DFT results

r²SCAN+SOC predicts that a Si atom occupying a Ge lattice site (SiGe) in HfGe [Fm-3m] (substituted fraction x = 1/16) has a density of electronic states g(E) within roughly 0.4 eV on either side of the Fermi level of 0.209 states/eV per atom. DFT (PBEsol) gives CdZn2BiSb [P-3m1] (m/n superlattice, m = 2, n = 2) a density of electronic states g(E) within roughly 0.4 eV on either side of the Fermi level of 0.328 states/eV per atom. r2SCAN meta-GGA gives MnRhCoAl [P42/mmc] a density of electronic states g(E) within roughly 0.4 eV on either side of the Fermi level of 0.573 states/eV per atom, an electron spin polarization in an energy window around EF of 10.61 %, a largest on-site spin moment of 3.433 Bohr magnetons and a relative energy vs. F-43m ordering of 19.27 meV/atom. DFT (PBEsol) predicts that HfTa3Mn8 [P3m1] has a density of electronic states g(E) within roughly 0.4 eV on either side of the Fermi level of 1.377 states/eV per atom, an electron spin polarization in an energy window around EF of 1.79 % and a largest on-site spin moment of 0.500 Bohr magnetons. DFT (PBEsol) gives V2Ga [Fmmm] a density of electronic states g(E) within roughly 0.4 eV on either side of the Fermi level of 0.941 states/eV per atom. r²SCAN+SOC gives a Mo atom occupying a Hf lattice site (MoHf) (12-fold site) in Hf5Te4 [I4/m] (substituted fraction x = 1/15) a density of electronic states g(E) within roughly 0.4 eV on either side of the Fermi level of 0.478 states/eV per atom. DFT-LDA gives Cu3AlGa2Te6 [P31m] a density of electronic states g(E) within roughly 0.4 eV on either side of the Fermi level of 0.271 states/eV per atom. mBEEF predicts that BaIrSO [P21/m] has a density of electronic states g(E) within roughly 0.4 eV on either side of the Fermi level of 0.361 states/eV per atom. optB88-vdW gives a neutral Nb-on-Mo antisite in Nb2MoSe6 [P-1] (36-atom cell) a density of electronic states g(E) within roughly 0.4 eV on either side of the Fermi level of 0.378 states/eV per atom. HISS predicts that a W atom occupying an In lattice site (WIn) in Nb3In [Pm-3n] (substituted fraction x = 1/8) has a density of electronic states g(E) within roughly 0.4 eV on either side of the Fermi level of 0.865 states/eV per atom. DFT (PBEsol) predicts that In substituting for Pd in PdAu3Ag5Sn3 [P3m1] (1 in 4) has a density of electronic states g(E) within roughly 0.4 eV on either side of the Fermi level of 0.332 states/eV per atom. When NpSb2 (Cmce) is measured, the ordered moment is 1.9 μB (LaSb2 type, for Np). DFT (PBEsol) predicts that NpSb2 [Cmce] has a density of electronic states g(E) within roughly 0.4 eV on either side of the Fermi level of 2.271 states/eV per atom, an electron spin polarization in an energy window around EF of 85.02 % and a largest on-site spin moment of 3.513 Bohr magnetons. DFT-LDA gives MnRuZnGa [F-43m] (spins parallel) a density of electronic states g(E) within roughly 0.4 eV on either side of the Fermi level of 0.554 states/eV per atom, an electron spin polarization in an energy window around EF of -32.61 % and a largest on-site spin moment of 2.871 Bohr magnetons. rVV10 predicts that a Ge atom occupying a Se lattice site (GeSe) (site 2 of 4) in 4Hc-TaSe2 (doped with 4.17% germanium) has a density of electronic states g(E) within roughly 0.4 eV on either side of the Fermi level of 0.684 states/eV per atom. r2SCAN meta-GGA predicts that Mg7AlPt4 [Imma] (distant dopant pair) has a density of electronic states g(E) within roughly 0.4 eV on either side of the Fermi level of 0.311 states/eV per atom. Experiment gives FeSn2 (I4/mcm) an ordered moment of 1.7 μB (for Fe, at 5 K). DFT (PBEsol) gives FeSn2 [I4/mcm] (remark: not the ground state) a density of electronic states g(E) within roughly 0.4 eV on either side of the Fermi level of 0.629 states/eV per atom, an electron spin polarization in an energy window around EF of -31.13 % and a largest on-site spin moment of 1.587 Bohr magnetons. DFT-LDA predicts that Zr10Si7 [P-31m] has a density of electronic states g(E) within roughly 0.4 eV on either side of the Fermi level of 0.609 states/eV per atom. HSE06 hybrid DFT predicts that In4NSb3 [Pmm2] (remark: doubtful: the k-mesh, or the interpolation on it, may be too coarse) has a density of electronic states g(E) within roughly 0.4 eV on either side of the Fermi level of 0.093 states/eV per atom. r2SCAN meta-GGA gives In2B5P3As4 [R3m] (at 3 GPa) a density of electronic states g(E) within roughly 0.4 eV on either side of the Fermi level of 0.189 states/eV per atom. rev-vdW-DF2 gives HfTa2W8 [C2/m] a density of electronic states g(E) within roughly 0.4 eV on either side of the Fermi level of 0.526 states/eV per atom. r2SCAN meta-GGA gives Mo2W2PdPt7 [Pmm2] a density of electronic states g(E) within roughly 0.4 eV on either side of the Fermi level of 0.539 states/eV per atom. r2SCAN meta-GGA gives Lu3Ni2PdPb3 [P-62m] a density of electronic states g(E) within roughly 0.4 eV on either side of the Fermi level of 0.427 states/eV per atom and an energy of mixing ΔE_mix (reference states: LuNiPb and LuPdPb, both in space group P-62m) of 27.99 meV/atom. HSE06 hybrid DFT gives Ba2GaSi3 [Fmmm] a density of electronic states g(E) within roughly 0.4 eV on either side of the Fermi level of 0.398 states/eV per atom. r²SCAN+rVV10 gives W2Sn3S2Se8 [P3m1] a density of electronic states g(E) within roughly 0.4 eV on either side of the Fermi level of 0.252 states/eV per atom. r2SCAN meta-GGA predicts that a Fe atom occupying a Ru lattice site (FeRu) (4-fold site) in Y3Ru3Ga8 [C2/m] (substituted fraction x = 1/6) has a density of electronic states g(E) within roughly 0.4 eV on either side of the Fermi level of 0.485 states/eV per atom, an electron spin polarization in an energy window around EF of -2.52 %, a total spin moment ms of the cell of 3.481 Bohr magnetons and a largest on-site spin moment of 3.029 Bohr magnetons. DFT (PBEsol) predicts that CuInSbTe4 [Imma] has a density of electronic states g(E) within roughly 0.4 eV on either side of the Fermi level of 0.562 states/eV per atom, a polycrystalline shear modulus in the Voigt-Reuss-Hill approximation of 10.09 GPa, a polycrystalline Young's modulus (Hill) of 28.47 GPa, a Poisson's ratio νH in the Hill approximation of 0.410, a polycrystalline P-wave velocity of 3.202 km/s and a transverse sound velocity vt of the polycrystalline aggregate of 1.250 km/s. DFT (PBEsol) gives gamma′-Pt3Al a density of electronic states g(E) within roughly 0.4 eV on either side of the Fermi level of 0.575 states/eV per atom. r2SCAN meta-GGA predicts that La5Nb2O12 [C2/m] (+2.25% uniaxial strain along [100], other dimensions held) has a density of electronic states g(E) within roughly 0.4 eV on either side of the Fermi level of 0.107 states/eV per atom, an E_strain of 5.335 meV/atom and a uniaxial tensile stress (negative in compression) of 5.121 GPa. vdW-DF-cx gives TiO [P-6m2] a density of electronic states g(E) within roughly 0.4 eV on either side of the Fermi level of 0.099 states/eV per atom. HSE06 hybrid DFT predicts that In2Al4N3As3 [P3m1] (+4.5% shear strain between [0001] and [1-100]) has a density of electronic states g(E) within roughly 0.4 eV on either side of the Fermi level of 0.043 states/eV per atom. HSE06 hybrid DFT predicts that Mg4Pd2GaAl [P-6] (remark: doubtful: the k-mesh, or the interpolation on it, may be too coarse) has a density of electronic states g(E) within roughly 0.4 eV on either side of the Fermi level of 0.276 states/eV per atom. TM predicts that V4AlB5 [Amm2] has a density of electronic states g(E) within roughly 0.4 eV on either side of the Fermi level of 0.446 states/eV per atom.